We ran r²SCAN+rVV10 on a (1 1 0) slab of La2Fe2P2N (C2/m) (film 10.4 angstroms in thickness) and found that its density of states within about 0.2 eV of the Fermi level is 0.664 states/eV per atom. We ran r2SCAN on Fe5Pt4Au (P4/mmm) and found that its nearest neighbours (Fe–Pt) is 2.67 Å and its nearest neighbours (Au–Au) is 2.74 Å. When InSn4Bi (C2/m) is calculated with r2SCAN, the mean Bader basin volume (In) is 24.5 Å³, the mean Bader basin volume (Sn) is 28.3 Å³ and the mean Bader basin volume (Bi) is 32.7 Å³. We ran r2SCAN on Ca2RhPtSn4 (Amm2) and found that its mean Bader basin volume (Ca) is 14.2 Å³, its mean Bader basin volume (Rh) is 23.2 Å³, its mean Bader basin volume (Pt) is 26.6 Å³ and its mean Bader basin volume (Sn) is 25.7 Å³. When C8H12N4 (P-1) (-1.2% uniaxial strain along [001]) is calculated with rVV10, the mean electron mass is 3.27 m_e. When SnTaO3 (C2) is calculated with HSE06 + spin-orbit coupling, the undoped conductivity over relaxation time (300 K) is 0.69 ×10¹⁸ per Ω m s, the undoped conductivity over relaxation time (600 K) is 2.9 ×10¹⁸ per Ω m s and the undoped conductivity over relaxation time (900 K) is 5.8 ×10¹⁸ per Ω m s. When YCu3I6 (P-31c) is calculated with r2SCAN, the density is 4.15 g/cm³, the energy above competing phases is 41 meV/atom and the cohesive energy is 3.08 eV/atom. When K2TcI4Br2 (C2/m) is calculated with r²SCAN+rVV10 shifted to the HSE06 gap, the refractive index at 589 nm (at 15° from a) is 2.51, the refractive index at 589 nm (along b) is 2.80 and the refractive index at 589 nm (at 59° from c) is 3.08. When MgAu2Zn4 (R-3m) is calculated with r2SCAN, the unscreened plasma energy of free electrons is 7.78 eV, the least unscreened plasma energy over polarisations is 5.98 eV, the lowest plasmon is 10.23 eV, the plasmonic quality −ε1/ε2 at 633 nm is 1.4, the sunlight absorbed by an opaque piece is 21 % and the daylight through a 10 nm film is 35 %. We ran PBEsol on TaMoCN (Pmm2) and found that its lowest optical phonon at the zone centre (negative if imaginary) is 197.3 cm⁻¹. We ran r²SCAN+rVV10 on Rb2ZrTe3 (C2/c) and found that its calculated band gap is 1.16 eV. We ran r2SCAN on La7Pt2S2 (Imm2) and found that its nearest neighbours (La–Pt) is 2.95 Å and its nearest neighbours (La–S) is 2.98 Å. We ran r²SCAN shifted to the HSE06 gap on NaRuO4 (I41/a) and found that its refractive index at 589 nm (across c) is 2.31 and its refractive index at 589 nm (along c) is 2.90. When In2Br5Cl (P1) is calculated with r²SCAN+D4, the static permittivity is 6.7. When a freestanding sheet of SnMoS4 is calculated with LDA, the electron affinity is 6.04 eV. When CsRbCd2Sb2 (P-3m1) is calculated with r²SCAN+rVV10, the energy above hull is 15 meV/atom, the cohesive energy is 2.15 eV/atom, the density is 5.00 g/cm³ and the formation energy with spin-orbit coupling is -0.507 eV/atom. When VGe2 (P6222) is calculated with HSE06, the lowest optical phonon at the zone centre (negative if imaginary) is 110.2 cm⁻¹. Experimentally, K2NaInAs2 (orthorhombic) has a density of 3.461 g/cm³ (calculated from X-ray cell). When K2NaInAs2 (Ibam) is calculated with r²SCAN+rVV10, the density is 3.53 g/cm³, the energy above competing phases is 9 meV/atom and the cohesive energy is 2.61 eV/atom. We ran optB88-vdW on VTiCN (R3m) and found that its calculated band gap is 0.00 eV. When K3CeSb2S8 (P21/c) is calculated with MACE-MPA-0 (machine-learned potential), the energy of formation is -0.90 eV/atom. When LiMgVO4 (Cmcm) is measured, the band gap is 3.43 eV (powder, UV-Vis diffuse reflectance). We ran r²SCAN+rVV10 on LiMgVO4 (Cmcm) and found that its calculated band gap is 3.77 eV. We ran r²SCAN+rVV10 on In3Te (P4/mmm) and found that its plasma frequency is 5.40 eV, its rms Fermi velocity is 10.1 ×10⁵ m/s, its resistivity times mean free path is 18.8 ×10⁻¹⁶ Ω m², its lowest plasma frequency is 3.44 eV, its highest plasma frequency is 6.15 eV and its resistivity times mean free path along best axis is 14.9 ×10⁻¹⁶ Ω m². When BaZn3 (Pmmn) is calculated with r2SCAN, the resistivity rise at 300 K is 0.34 % per K, the resistivity at 77 K is 9.4 μΩ cm, the resistivity of 8nm wire along best of three axes at 300 K is 40 μΩ cm, the current weighted mean free path at 300 K is 3.9 nm, the Drude lifetime at 300 K is 5.9 fs and the electronic thermal conductivity by Wiedemann Franz at 300 K is 17 W/(m K). When CaPtLi2 (P4/mmm) (constrained to the CaPtAu2 lattice) is calculated with rev-vdW-DF2, the calculated band gap is 0.00 eV. When Tl3USn2Se6 (C2/m) is calculated with r²SCAN+rVV10 shifted to the HSE06 gap, the refractive index at 589 nm (at 31° from c) is 3.64, the refractive index at 589 nm (at 21° from b) is 3.87 and the refractive index at 589 nm (at 25° from a) is 3.92. When Cs2ZnGeCl6 (Fm-3m) is calculated with r²SCAN + spin-orbit coupling, the valence spin splitting is 0.00 meV, the valence spin splitting coefficient α is 0.00 eV Å, the conduction spin splitting is 0.00 meV and the conduction spin splitting coefficient α is 0.00 eV Å. When Ca2Pd5Cu2Ag (P4/mbm) is calculated with r2SCAN, the permittivity at 633 nm (ε1) is -3.4 and the permittivity at 633 nm (ε2) is 22. We ran r²SCAN+rVV10 shifted to the HSE06 gap on Ba4OSe3 (Pmm2) and found that its refractive index at 589 nm (along a) is 2.26, its refractive index at 589 nm (along b) is 2.28 and its refractive index at 589 nm (along c) is 2.27. When electrons trapped by the film itself in glassy Si0.4N0.4O0.2 is calculated with HSE06 (remark: this method missed its lab check in oxides; a learned potential made the glass; often inside a band), the standard deviation over sites of the vertical level above valence band (charge -1 to -2) is 0.49 eV. We ran r2SCAN on ZrTi4Zn (P4/mmm) and found that its mean Bader charge (Zr) is -0.13 e and its mean Bader charge (Zn) is -1.12 e. When Na2Cr2VSe6 (C2/m) is calculated with r2SCAN, the volume is 22.1 Å³/atom. We ran r2SCAN on Sc2FeAl4Si2 (I4/mmm) and found that its field gradient Vzz (Sc) is -0.59 ×10²¹ V/m², its field gradient's asymmetry (Sc) is 0.02, its quadrupole coupling size (Sc) is 3.15 MHz, its highest NQR line (Sc) is 0.676 MHz, its field gradient Vzz (Fe) is 4.16 ×10²¹ V/m² and its field gradient's asymmetry (Fe) is 0.04.